Calculated properties

cubic CdSe (F-43m, No. 216) was studied in DFT-LDA, where its volume equals 27.5 Å³/atom. Experiment gives CdSe (P63mc) a volume of 28.05 Å³/atom (diffraction).
RbAcSe2 (R-3m, No. 166) was studied in r2SCAN+rVV10, where its volume equals 35.9 Å³/atom.
Within MACE-MPA-0+D3(BJ) (machine-learned potential), ScSb3Se4TeS (Pm, No. 6) (at 3 GPa) is found to have a volume of 24.5 Å³/atom.
RbNa2TaO4 (I-42m, No. 121) was studied in DFT (r2SCAN), where its volume equals 16.8 Å³/atom.
Within DFT (r2SCAN), BiGaO2(CO3) (Pnma, No. 62) is found to have a volume of 11.7 Å³/atom.
AlGa3N4 (Amm2) was studied in N12, where its volume equals 11.4 Å³/atom.
Within DFT (PBEsol), CsPbInCl6 (P312, No. 149) (-0.8% uniaxial strain along [11-20]) is found to have a volume of 36.1 Å³/atom.
Sc3In(SH)4S4 (P3m1, No. 156) was studied in DFT (r2SCAN), where its volume equals 19.3 Å³/atom.
Mn2SnTe4 (Pnma, No. 62) was studied in r2SCAN+rVV10, where its volume equals 30.3 Å³/atom.
KAg2SbS4 (I-42m, No. 121) was studied in MS2, where its volume equals 25.4 Å³/atom. As measured, it has a volume of 25.01 Å³/atom (diffraction).
Within BEEF-vdW, Au3Cd (I4/mmm, No. 139) (-1% uniaxial strain along [110]) is found to have a volume of 19.2 Å³/atom. Measurements on unstrained Au3Cd (P4/mmm) find a volume of 17.46 Å³/atom (diffraction).
Within MS1, Ca3GeO5 (P-43m, No. 215) is found to have a volume of 14.7 Å³/atom.
Ca2Hg3Cu2 (C2/m) was studied in DFT (PBEsol), where its volume equals 20.8 Å³/atom.
Within DFT (r2SCAN), Sr3RuCu2 (P63/mcm, No. 193) is found to have a volume of 31.0 Å³/atom.
Mn3Si2Se6 (P-31c) was studied in DFT (r2SCAN), where its volume equals 22.5 Å³/atom.
Within r2SCAN+rVV10, Ga6W11Te6S22 (P-6, No. 174) is found to have a volume of 21.6 Å³/atom.